Benchmark for Cs2PoBr6 (Fm-3m)

Volume
- calculated, the RPA on the volume (on PBEsol's orbitals): 36.64 Å³/atom
- calculated, PBEsol+D3(BJ)-ATM+SOC: 34.05 Å³/atom
- calculated, DFT (PBEsol): 36.62 Å³/atom
- calculated, r2SCAN+rVV10: 36.5 Å³/atom
- calculated, rMS-RPBEl: 48.48 Å³/atom
- calculated, r2SCANh: 38.48 Å³/atom
- calculated, r2SCAN+SOC: 38.65 Å³/atom
- calculated, PET-MAD-S 1.6 (machine-learned potential): 38.05 Å³/atom
- calculated, r2SCAN meta-GGA: 38.58 Å³/atom
- experiment: 36.87 Å³/atom (diffraction)

Density
- calculated, r2SCANh: 4.58 g/cm³
- calculated, r2SCAN meta-GGA: 4.563 g/cm³
- calculated, r2SCAN+rVV10: 4.82 g/cm³
- experiment: 4.75 g/cm³ (face-centered cubic)

Lattice constant a
- calculated, r2SCAN meta-GGA: 11.16 Å
- experiment: 10.99 Å (face-centered cubic)